Task: estimate the r2SCAN+U result for MoO(PO4) [Cc].
Answer: antiferromagnetic transition temperature 7.8 K, magnetic transition temperature (MFA) 21 K, T_CW -23 K, magnon bandwidth W 11 meV, maximum magnon velocity v_max 5.6 km s⁻¹ and slowest magnon speed 1.9 km s⁻¹
As measured, MoO(PO4) (P4/n) has a Néel temperature of 16.2 K (by neutron diffraction, on a single crystal) and a Curie-Weiss temperature of -6 K (give or take 1, along c, from the magnetic susceptibility, on a single crystal).

Task: estimate the r2SCAN+U result for Ca4VF10 [C2/m].
Answer: antiferromagnetic transition temperature 4.9 K, magnetic transition temperature (MFA) 11 K, T_CW 1.2 K, magnon bandwidth W 2.9 meV and maximum magnon velocity v_max 0.57 km s⁻¹

Q: What does r2SCAN+U give for Fe2V2O7 [C2/m]?
A: The antiferromagnetic transition temperature is 21 K, the magnetic transition temperature (MFA) is 34 K, the T_CW is 23 K, the magnon bandwidth W is 8.0 meV, the maximum magnon velocity v_max is 0.82 km s⁻¹ and the slowest magnon speed is 0.49 km s⁻¹.

Task: estimate the r2SCAN+U result for fluorite-type cobalt difluoride.
Answer: antiferromagnetic transition temperature 6.5 K, magnetic transition temperature (MFA) 17 K, T_CW -62 K, magnon bandwidth W 4.2 meV and maximum magnon velocity v_max 1.4 km s⁻¹
Experimentally, CoF2 (rutile, P42/mnm) has a Néel temperature of 37 K and a Curie-Weiss temperature of -50 K (Curie-Weiss fit above about 50 K).

Task: estimate the r2SCAN+U+rVV10 result for (VO)2F4·3H2O [C2/c].
Answer: antiferromagnetic transition temperature 3.1 K, magnetic transition temperature (MFA) 9.8 K, T_CW -6.0 K, magnon bandwidth W 6.1 meV, maximum magnon velocity v_max 1.7 km s⁻¹ and slowest magnon speed 0.37 km s⁻¹

Task: estimate the r2SCAN+U result for LiSrCoF6 [P2_1/c].
Answer: antiferromagnetic transition temperature 1.7 K, magnetic transition temperature (MFA) 2.3 K, T_CW -1.2 K, magnon bandwidth W 0.36 meV, maximum magnon velocity v_max 0.14 km s⁻¹ and slowest magnon speed 0.09 km s⁻¹

Q: What does r2SCAN+U give for SrLa3NiCoO8 [Pm]?
A: The antiferromagnetic transition temperature is 90 K, the magnetic transition temperature (MFA) is 319 K, the T_CW is 316 K and the magnon bandwidth W is 201 meV.